DFT results

r2SCAN meta-GGA gives Ca1 La2 N4 Th1 (I4/mmm) a formation energy of -1.57 eV per atom.
Experiment gives CuBS2 (I-42d) an optical gap of 3.61 eV (at an unstated temperature, by diffuse reflectance, on a powder). HSE06 hybrid DFT predicts that chalcopyrite CuBS$_{2}$ has a computed least direct gap of 2.76 eV.
r2SCAN + SOC predicts that p-type transport in Ga1 La1 Mg1 (P$\bar{6}$2m) (remark: The undoped crystal's own electrons and holes change the coefficient by 10 μV/K or more up to 10²⁰ per cm³ at 300 K, up to 10²¹ at 600 K and up to 10²¹ at 900 K, and the second set's often at heavier doping and lower temperature too. Those values, of which some even have their sign reversed, hang on the overlap, and on giving electrons and holes the same relaxation time. r2SCAN can close a real gap. HSE06 gives these bands no gap) has a highest power factor over relaxation time (300 K) of 8.4 ×10¹⁰ W/(m K² s), a highest power factor over relaxation time (600 K) of 17 ×10¹⁰ W/(m K² s) and a highest power factor over relaxation time (900 K) of 13 ×10¹⁰ W/(m K² s).
r2SCAN meta-GGA predicts that the 189Os Mössbauer spectrum of ErOsB4 (Pbam) has an isomer shift against a source of ¹⁸⁹Ir (Os) of 0.12 mm/s.
HSE06 hybrid DFT predicts that Hg1 Mg1 Se2 (P3m1) has a density of 5.688 g/cm³, a mean distance to the nearest neighbour of 2.616 Å, a lattice constant a of 4.304 Å, a lattice constant c of 13.93 Å and a mean distance from the Se site to its 4 nearest neighbours of 2.629 Å.
GGA-PBEsol gives La4PdPSe2 (P2/m) a volume of 27.1 Å³ per atom.
r2SCAN + SOC gives As2 Ce1 Ra1 (R$\bar{3}$m) a valence split off energy of 0.14 eV, a valence spin splitting of 0.00 meV, a valence spin splitting coefficient α of 0.00 eV Å, a conduction spin splitting of 0.00 meV and a conduction spin splitting coefficient α of 0.00 eV Å.
DFT-LDA predicts that a nanosheet of zirconium ditelluride (ZrTe$_{2}$) (R$\bar{3}$m) (2-layer stack) has a cleavage energy of 0.21 J/m².
r2SCAN+rVV10 predicts that As2 O6 S1 (P2$_{1}$2$_{1}$2) has a mean phonon frequency (As) of 221 cm-1, a mean phonon frequency (S) of 666 cm-1 and a mean phonon frequency (O) of 483 cm-1.
r2SCAN meta-GGA predicts that the (010) surface of Ag2Ge2Sb2Se5S (Pc) has a surface ionization energy of 5.36 eV.
HSE06 hybrid DFT predicts that Ge3 Sn1 (P$\bar{4}$m2) has a computed band gap with spin-orbit coupling of 0.00 eV.
PET-OMat-S (machine-learned potential) gives A15 Nb$_{3}$Au (+1.5% isotropic strain within the (111) plane) a lowest optical phonon at the zone centre (negative if imaginary) of 65.19 cm⁻¹.